Ta4CoP (P4/mcc), neutral vacant Co site (Va(Co)), 24-atom supercell, referenced to the pure elements by DFT-PBEsol -> defect formation enthalpy ΔH_f 3.25 eV
SiNaTiOx glass (Si:Na:Ti = 52:31:17) by r2SCAN+rVV10 (remark: a learned potential made the glass) -> mass per unit volume 2.551 g/cm^3, Young's modulus of elasticity 54.482 GPa, mean cation coordination number 4.575, average bond length 1.969 angstrom, ΔE_form -2.888 eV per atom
Sr3O2(AsO4) (Cmc21) by r2SCAN and HSE06 -> elastic constant C44 36.5 GPa, elastic constant C55 37.3 GPa, elastic constant C66 17.3 GPa
CsNa2Bi (Pmmn) by r2SCAN+rVV10 -> energy separation between the two highest valence bands 0.10 eV
SrMgGa (P4/nmm) by DFT (r2SCAN) -> formation enthalpy -0.38 eV per atom
ScMgCo4 (F-43m) by DFT (r2SCAN) -> optical absorption per unit volume of a small spherical particle in water between 400 and 700 nm 17 μm²/μm³, optical absorption per unit volume of a small spherical particle in water between 700 and 1350 nm 3.8 μm²/μm³
Mg3Ir (P63/mmc) by DFT (r2SCAN) (remark: has imaginary modes) -> most negative phonon frequency -61 1/cm, maximum phonon frequency 357 1/cm
BaCu2O3 (Cmmm), at 600 K by DFT (r2SCAN) -> median phonon mean free path for heat conduction 9.0 nm, κ-weighted median phonon speed 2.9 km s⁻¹, τ_median of heat-conducting phonons 3.5 ps
zeta phase FeZn13 by DFT (r2SCAN) -> width of the hyperbolic region 0.00 eV, avg. Im ε_inter for λ from 800 to 2500 nm 49
YBi2FeO6 (R3) by r2SCAN+U -> in-plane (ab) electron effective mass 35 mₑ, electron mass parallel to the c-axis 22 mₑ
ZnIn2VO6 (P1) by hybrid DFT (HSE06) -> highest V on-site moment magnitude within atom-centered spheres 0.76 μB
K2CuCl3 (Pnma), electrons by HSE06 with spin–orbit coupling -> S (600 K, doping 1e+18 cm⁻³) -476 uV/K, S (600 K, doping 1e+19 cm⁻³) -281 uV/K, S (600 K, doping 1e+20 cm⁻³) -116 uV/K
Cu2ZnGeTe4 (I-42m), substitutional Zr on the Zn site (Zr(Zn)), 1/4 substitution by DFT (r2SCAN) -> unit-cell parameter a 6.093 angstrom, lattice parameter c 12.02 angstrom, average distance from the impurity site to the 4 nearest atoms 2.764 angstrom, volume change per atom 2.426 %
V3Si2O8 (Pc) by r2SCAN+U -> density of states effective mass for electrons 17 mₑ, effective density of states in the conduction band at 300 K 1.8e+21 per cm³, CB1–CB2 separation within the CBM spin channel 0.36 eV, hole effective mass m_p* 6.6 mₑ, m_h* (DOS) 12 mₑ, N_V (300 K) 1e+21 per cm³
Ni15PdGe4 (P4/mmm) by DFT (r2SCAN) -> V_zz at the Pd nucleus -1.14 ×10²¹ V/m², Pd quadrupolar asymmetry parameter η_Q 0.00, Pd quadrupolar coupling constant C_Q (absolute value) 18.1 MHz, highest ν_NQR(Pd) 5.44 MHz
Zr4C2TeSe (P-6m2), substitutional Hf on the Zr site (Hf(Zr)) (site 1 of 2), 1/16 substitution by DFT-PBEsol -> energy of substitution 0.15 eV
Ga2SeS (P-6m2), Hg substituting for Ga (site 2 of 4), 1 in 24 by HSE12 (remark: doubtful) -> total magnetization of the cell 1 μB
Na2SnO3 (C2/c) by DFT (r2SCAN) -> G 61.8 GPa, Young's modulus of elasticity 152 GPa, Poisson's ratio σ 0.23, crystal density 4.90 g/cm^3, bulk modulus 91.8 GPa, universal anisotropy 0.47
LaCuTa2O7Br (P4/mmm) by hybrid DFT (HSE06) -> theoretical minimum vertical gap between the valence and conduction bands 2.13 eV, theoretical E_g (with SOC) 2.12 eV
Al3B3P4As2 (P3m1) by SCAN (remark: doubtful: it includes the strain energy of another functional's geometry) -> formation enthalpy -0.25 eV per atom
TiPtSi (Pnma) by DFT-PBEsol -> average volume per atom 14.5 A^3/atom
NbPt3 (Pmmn) by r2SCAN+SOC -> average volume per atom 15.6 A^3/atom [experimental value: NbPt3 (P21/m): volume = 15.35 Å³/atom (diffraction)]
V5Mo6Al (Cmmm) by DFT (r2SCAN) -> average volume per atom 14.6 A^3/atom
WRh4 (I4/m) by SevenNet-l3i5 (machine-learned potential) (remark: without LO-TO splitting) -> ω_max(Γ) 194 1/cm
Ca5Bi3F (I4/mcm), interstitial Bi (Bi(i)), at the allowed chemical potentials that minimize its formation energy by r2SCAN+rVV10 with HSE06 band edges (remark: further charges may be stable) -> E_form (E_F at midgap) 1.74 eV
Cu2InGaTe2Se2 (C2) by r2SCAN+rVV10 and r2SCAN -> elastic constant C44 33.5 GPa, elastic constant C55 15.6 GPa, elastic constant C66 34.6 GPa, elastic constant C15 1.1 GPa, elastic constant C25 -0.1 GPa, elastic constant C35 0.1 GPa
RbK3Na2Cl6 (C2/m) by r2SCAN+rVV10 -> average volume per atom 28.3 A^3/atom
FeB-type HfB by DFT (r2SCAN) -> NN B–B separation 1.90 angstrom, NN Hf–B separation 2.50 angstrom
CoPtNi (Imm2) by EAM (force field) -> isotropic shear modulus μ (Hill approximation) 56.77 GPa, Young's modulus (Voigt–Reuss–Hill average) 155.9 GPa, Poisson's ratio (Voigt–Reuss–Hill average) 0.373, polycrystalline longitudinal sound velocity 4.409 km s⁻¹, polycrystalline shear wave velocity 1.984 km s⁻¹, elastic-constant Debye temperature T_D 290.9 K
ScCr2VO6 (R3), at 300 K by r2SCAN+U -> frequency at 50% cumulative lattice thermal conductivity for 100 nm grains 136 1/cm, frequency at 90% cumulative lattice thermal conductivity for 100 nm grains 283 1/cm
ZnTa2O6 (Imm2) by DFT (r2SCAN) -> hole–LO-phonon Fröhlich coupling α_h 3.49, hole polaron binding energy 284 meV, polaron mass for holes 4.3 mₑ, mean LO phonon frequency ω_LO 78 meV
P63/mmc BN(0001) covered by Cmce KO(110) by r2SCAN+rVV10 -> work per unit area to separate the interface into two free surfaces 0.363 J m⁻², minimum atom–atom distance between film and substrate 1.60 angstrom, interface dipole potential step ΔV -1.91 eV